Simulation summary

Compound & Symmetry & System & Method & Remark & Result & expt. \\
\hline
NbRuPtIr & P4mm & - & DFT (r2SCAN) & - & average DOS within approximately ±0.2 eV of the Fermi level 0.663 states/eV per atom; Fermi-surface average of v$_F$ 4.357 10⁵ m/s & - \\
BAs with Be impurities at 10^19.15 cm⁻³, grown at 900 °C under conditions corresponding to 0.5 on a scale from anion-poor (0) to anion-rich (1) & - & - & HSE06 (33% exact exchange in cubic BN) with charge corrections & - & thermal ionisation energy of the acceptor 0.0488 eV & - \\
alpha-boron & - & -3% biaxial strain in the (0001) plane & vdW-DF2 & doubtful & electron band mass 0.94 m0 & unstrained B (β-rhombohedral, R-3m): electron mass = 4.5 m_e \\
vacancy-ordered double perovskite cesium tin(IV) chloride & Fm$\bar{3}$m, #225 & +1% biaxial strain in the (001) plane, other dimensions held & AM05 & - & electron band mass 0.71 m0 & - \\
wurtzite AlN & P63mc & +4.5% biaxial strain in the (0001) plane, other dimensions held & DFT (r2SCAN) & - & theoretical min. direct gap 3.933 eV & unstrained AlN (2H, P63mc): band gap = 6.2 eV (direct) \\
KRu$_3$O$_6$ & P$\bar{1}$, #2 & - & r2SCAN+rVV10 & - & theoretical density 5.15 g/cc; energy relative to the most stable decomposition products 37 meV atom⁻¹; cohesive energy E$_c$ 5.07 eV atom⁻¹; DOS at E$_F$ 0.11 per eV per atom & - \\
Li$_2$LaCuAs$_2$ & C2/m, #12 & - & DFT-PBE & - & theoretical density 5.33 g/cc; energy relative to the most stable decomposition products 55 meV atom⁻¹; cohesive energy E$_c$ 3.64 eV atom⁻¹; DOS at E$_F$ 0.04 per eV per atom & - \\
Cs2CrCl6 & Fm-3m & - & r2SCAN+rVV10 & the magnetic order is undecided & net magnetization 0.00 μ_B/atom & - \\
PTO (PbTiO$_3$) & R$\bar{3}$c, #167 & - & hybrid DFT (HSE06) & - & theoretical band gap 2.66 eV & - \\
InBNAs & R3m, #160 & - & LAK & - & Fermi-surface average of v$_F$ 9.895 10⁵ m/s & - \\
AlBP$_2$ & P$\bar{4}$m2, #115 & -2.25% biaxial strain in the (110) plane & DFT-PBEsol & - & V/N 15.3 Å^3/atom & - \\
Ge$_3$C & P$\bar{4}$m2, #115 & - & DFT-PBEsol & - & elastic Debye temperature θ$_D$ 438.3 K & - \\
Zr2Br3Cl3 & P-62m & - & derived from perturbation theory for the dielectric response (r2SCAN) & - & greatest of the three principal refractive indices 4.34; maximum principal-axis Born charge Z* for Zr 4.16 e & - \\
fluorite-type LuH2 & Fm-3m & - & DFT (r2SCAN) & - & enthalpy of formation -0.76 eV atom⁻¹ & formation enthalpy = -208 kJ/mol \\
TaRhSi & P-62m & - & DFT (r2SCAN) & - & theoretical band gap 0.00 eV & - \\
Hg$_2$Pd$_3$VSe$_6$ & P$\bar{3}$m1, #164 & double counting: fixed, kelvin: 600 & PBEsol+DMFT at 600 K with a fixed double counting, paramagnetic & - & energy gap from paramagnetic DMFT 0.0 eV; DMFT mass enhancement 3.2; DMFT electronic specific heat coefficient per formula unit 59.5 mJ/(mol K²); largest long-lived local moment of the paramagnet along a single axis from dynamical mean-field theory 2.0 μ_B; largest unscreened (instantaneous) local moment along one axis within DMFT 2.43 μ_B & - \\
phospham (PN$_2$H) & P1, #1 & - & DFT (r2SCAN) & - & V/N 14.0 Å^3/atom & - \\
Sr3Rh(CN)3 & P63/m & temperature: 300 & DFT (r2SCAN) & - & four-phonon contribution to the total scattering rate of heat-carrying phonons at room temperature (BTE, r2SCAN) 32 %; phonon MFP at 50% of cumulative κ$_L$ at room temperature from the Boltzmann transport equation with r2SCAN 21.9 nm & - \\
LiTlO2 & Pnma & - & DFT (r2SCAN) & - & net magnetization 0.00 μ_B/atom & - \\
calcite lutetium borate & R$\bar{3}$c, #167 & - & PET-OMAD-S (machine-learned potential) & - & G$_{Hill}$ 31.04 GPa; isotropic Young's modulus in the Voigt–Reuss–Hill (VRH) scheme 85.12 GPa; C$_{11}$ 183.9 GPa; C$_{12}$ 90.86 GPa; C$_{13}$ 88.22 GPa; C$_{33}$ 119.0 GPa & - \\
AuCu3-type ScIn$_3$ & - & - & WC & doubtful: it includes the strain energy of another functional's geometry & enthalpy of formation -0.36 eV atom⁻¹ & - \\
NbSiP & P4/nmm, #129 & - & DFT (r2SCAN) & - & theoretical density 5.54 g/cc; energy relative to the most stable decomposition products 16 meV atom⁻¹; cohesive energy E$_c$ 5.55 eV atom⁻¹; DOS at E$_F$ 0.23 per eV per atom & - \\
KBrF4 & I4/mcm & - & hybrid DFT (HSE06) & - & theoretical band gap 5.29 eV & - \\
Li & Im-3m & at 3 GPa & DFT-PBEsol & doubtful & mean linear thermal expansivity at room temperature 20.26 ppm/°C; Grüneisen constant γ at room temperature 0.661 & Li (Im-3m) at ambient pressure: linear thermal expansion coefficient = 46 10⁻⁶/K (298 K), Grüneisen parameter = 0.95 (295 K, from measured thermal expansion and compressibility) \\
TlNiCl$_3$ & P6$_3$/mmc, #194 & - & hybrid DFT (HSE06) & - & theoretical band gap 3.83 eV & - \\
zinc-blende ZnSe & F-43m & - & SevenNet-l3i5 (machine-learned potential) & - & V/N 23.6 Å^3/atom & volume = 22.76 Å³/atom (diffraction) \\
Mg$_3$SiGe$_2$N$_6$ & P31m, #157 & - & RPBE & doubtful & hole effective mass (harmonic mean over directions) 0.521 m0 & - \\
cubic boron phosphide & - & +2.4% uniaxial strain along [001] & DFT-PBEsol & - & ν$_{VRH}$ 0.125; longitudinal sound speed in the polycrystalline material 11.22 km/s; v$_t$ (polycrystal) 7.341 km/s; elastic Debye temperature θ$_D$ 1054 K & unstrained BP (F-43m): Poisson's ratio = 0.19, Debye temperature = 950 K (calorimetric, T→0 limit from published cryogenic heat capacities) \\
niobium triselenide (NbSe$_3$) & P2$_1$/m, #11 & - & optB86b-vdW & - & theoretical density 6.42 g/cc; DOS at E$_F$ 0.29 per eV per atom & NbSe3 (monoclinic, Pm): density = 6.406 g/cm³ \\
LiLu$_5$Ti$_2$O$_{12}$ & P2$_1$/c, #14 & - & r2SCANh & - & enthalpy of formation -3.59 eV atom⁻¹ & - \\
spinel Y2CdS4 & Fd-3m & - & DFT (r2SCAN) & - & electron band mass 0.28 m0 & - \\
cadmium indium sulfide (CdIn$_2$S$_4$) & C2, #5 & - & DFT-PBEsol & - & V/N 25.1 Å^3/atom & CdIn2S4 (Fd-3m): volume = 22.48 Å³/atom (diffraction) \\